{"compound": "monoclinic Al₁₁RuSr", "space_group": "C2/m, no. 12", "method": "r2SCAN", "ε2 at 3 eV excluding the intraband (Drude) term": 18, "ε2 at 5 eV excluding the intraband (Drude) term": 5.4}
{"compound": "monoclinic NaGdN₄H₈", "space_group": "C2/c, no. 15", "method": "r2SCAN", "largest magnetic moment from the spin density integrated over an atomic sphere [μ_B]": 6.89}
{"compound": "YRh4In3", "space_group": "R-3m", "method": "r2SCAN", "resistivity–mean free path product along the worst axis [×10⁻¹⁶ Ω m²]": 36.1}
{"compound": "rhombohedral SnTiZrS₆", "space_group": "R3, no. 146", "system": "atomically thin sheet, number of layers: 1", "method": "r2SCAN+D3(BJ)", "remark": "doubtful", "computed band gap Eg [eV]": 0.85}
{"compound": "cubic aluminum (Al)", "space_group": "Fm3̄m, no. 225", "method": "r2SCAN", "D_calc [g cm⁻³]": 2.82, "decomposition energy (negative if stable) [meV/atom]": 1, "cohesive energy Ec [eV atom⁻¹]": 3.59, "DOS at the Fermi level [per eV per atom]": 0.37, "experiment": "density 2.7 g/cm³ (fcc), cohesive energy 3.25 eV per atom (heat of atomization)"}
{"compound": "YCdIn", "space_group": "P63mc", "method": "r2SCAN", "NN Cd–In separation [Å]": 2.85, "NN Y–Cd separation [Å]": 3.16}
{"compound": "triclinic FeY₆I₁₀", "space_group": "P1̄, no. 2", "method": "r2SCAN+rVV10", "depth of the other spin channel's band edge below the valence band maximum [eV]": 0.36, "CBM offset between the two spin channels [eV]": 0.58}
{"compound": "trigonal Bi₂SrO₆", "space_group": "P3̄1m, no. 162", "method": "r2SCAN", "hole effective mass in the ab plane [mₑ]": 9.5, "c-axis hole effective mass [mₑ]": 2.8}
{"compound": "cubic lithium aluminum nitride (Li₃AlN₂)", "space_group": "Ia3̄, no. 206", "method": "r2SCAN", "elastic stiffness C11 [GPa]": 291, "elastic stiffness C12 [GPa]": 22.9, "elastic stiffness C44 [GPa]": 96.2}
{"compound": "monoclinic ZnAu₄Y₂", "space_group": "C2/m, no. 12", "method": "r2SCAN", "elastic stiffness C11 [GPa]": 155, "elastic stiffness C12 [GPa]": 89.3, "elastic stiffness C13 [GPa]": 55.3, "elastic stiffness C22 [GPa]": 158, "elastic stiffness C23 [GPa]": 62.7, "elastic stiffness C33 [GPa]": 204}
{"compound": "monoclinic TaFeSe₃", "space_group": "P2₁/m, no. 11", "method": "r2SCAN+rVV10", "volume [Å³/atom]": 21.9}
{"compound": "triclinic Al₂Cd₂CaSe₆", "space_group": "P1, no. 1", "system": "keeping the CaMg₂Al₂Se₆ lattice", "method": "r2SCAN", "remark": "without LO-TO splitting", "highest Γ-point phonon frequency [cm-1]": 393}
{"compound": "MoAl4", "space_group": "I4/m", "method": "WC", "computed band gap Eg [eV]": 0.00}
{"compound": "Ag(100) [Fm3̄m] on OsSi(100) [P2₁3]", "method": "r2SCAN+rVV10", "minimum atom–atom distance between film and substrate [Å]": 2.47, "interface dipole [eV]": -0.67}
{"compound": "tetragonal manganese distannide (MnSn₂)", "space_group": "I4/mcm, no. 140", "method": "MACE-MPA-0 (machine-learned potential)", "enthalpy of formation [eV atom⁻¹]": -0.02, "experiment": "formation enthalpy -27.4 kJ/mol (tetragonal, 298 K)"}
{"compound": "trigonal PbGeSeO₆", "space_group": "P312, no. 149", "method": "DD-RSH-CAM", "computed minimum direct band gap [eV]": 4.578}
{"compound": "orthorhombic AuCu₅Pt₆", "space_group": "Immm, no. 71", "method": "r2SCAN", "N(EF) with SOC [per eV per atom]": 0.77}
{"compound": "K2B12H12", "space_group": "Fm-3", "method": "r2SCAN", "H-site field-gradient asymmetry parameter": 0.06, "magnitude of CQ(H) [MHz]": 0.136, "highest H NQR frequency [MHz]": 0.104}
{"compound": "orthorhombic RhZr₂Ge", "space_group": "Pmc2₁, no. 26", "method": "r2SCAN", "Zr 4d partial density of states at the Fermi level per eV per Zr atom": 1.06, "Rh 4d partial density of states at the Fermi level per eV per Rh atom": 0.61, "Ge 4s partial density of states at the Fermi level per eV per Ge atom": 0.012, "Ge 4p partial density of states at the Fermi level per eV per Ge atom": 0.17}
{"compound": "Co5Rh", "space_group": "Cmmm", "method": "r2SCAN", "g(EF) [per eV per atom]": 0.76}
{"compound": "orthorhombic NbPSe", "space_group": "Immm, no. 71", "method": "r2SCAN+rVV10", "volume [Å³/atom]": 17.4, "experiment": "volume 17.15 Å³/atom (diffraction)"}
{"compound": "CaF2-type nickel disilicide", "method": "r2SCAN, with independent particles", "extinction coefficient k of the film at 193 nm": 2.75, "n_film(193 nm)": 1.95, "layer thickness d (OD = 3, λ = 193 nm) [nm]": 38}
{"compound": "CaAg4F6", "space_group": "P1", "method": "r2SCAN", "elastic stiffness C11 [GPa]": 85.4, "elastic stiffness C12 [GPa]": 59.4, "elastic stiffness C13 [GPa]": 59.1, "elastic stiffness C22 [GPa]": 101, "elastic stiffness C23 [GPa]": 69.6, "elastic stiffness C33 [GPa]": 92.7}
{"compound": "hexagonal Ga₂CoZr₆H₁₀", "space_group": "P6̄2c, no. 190", "method": "r2SCAN", "mean net atomic charge of Zr from Bader analysis [e]": 1.48, "mean net atomic charge of Co from Bader analysis [e]": -0.11, "mean net atomic charge of Ga from Bader analysis [e]": -1.13, "mean net atomic charge of H from Bader analysis [e]": -0.65}
{"compound": "cubic MgBaGe", "space_group": "P2₁3, no. 198", "method": "r2SCAN", "E_hull [meV/atom]": 79, "cohesive energy Ec [eV atom⁻¹]": 3.11, "D_calc [g cm⁻³]": 4.05, "experiment": "MgBaGe (anti-PbFCl type, P4/nmm): density 4.56 g/cm³ (from cell volume, X-ray)"}
{"compound": "orthorhombic CrPb₃O₆", "space_group": "Cmc2₁, no. 36", "method": "r2SCAN", "clamped-ion dielectric permittivity ε(∞)": 5.31, "frequency of the softest optical mode at the Brillouin-zone center [cm-1]": 35, "highest phonon frequency at Γ with the non-analytical term correction [cm-1]": 960, "average frequency of the IR-active modes [cm-1]": 79}
{"compound": "tetragonal TlNb₂", "space_group": "I4/mmm, no. 139", "method": "HSE06", "computed band gap Eg [eV]": 0.00}
{"compound": "Ba3Al2Sn4", "space_group": "C2/m", "method": "r2SCAN", "bulk modulus B0 [GPa]": 38}
{"compound": "Nb₃Au(111) [Pm3̄n] on TiSi₂(001) [Fddd]", "method": "r2SCAN+rVV10", "work of separation per unit area [J m-2]": 3.73, "minimum atom–atom distance between film and substrate [Å]": 2.49, "work function of Nb₃Au minus that of TiSi₂ [eV]": 0.285}
{"compound": "cubic aluminum nitride (AlN)", "space_group": "Fm3̄m, no. 225", "method": "rVV10", "volume [Å³/atom]": 8.6, "experiment": "AlN (P63mc): volume 10.43 Å³/atom (diffraction)"}
{"compound": "MnZr3Se6", "space_group": "R-3", "method": "r2SCAN", "d ln M/d ln V": 0.43, "bulk modulus −V(∂P/∂V) [GPa]": 51.2}
{"compound": "AgAuSn4", "space_group": "I-4m2", "method": "r2SCAN", "ε2 at 0.5 eV excluding the intraband (Drude) term": 157, "ε2 at 0.75 eV excluding the intraband (Drude) term": 127, "ε2 at 1 eV excluding the intraband (Drude) term": 77, "ε2 at 1.25 eV excluding the intraband (Drude) term": 45, "ε2 at 1.5 eV excluding the intraband (Drude) term": 34, "ε2 at 2 eV excluding the intraband (Drude) term": 19}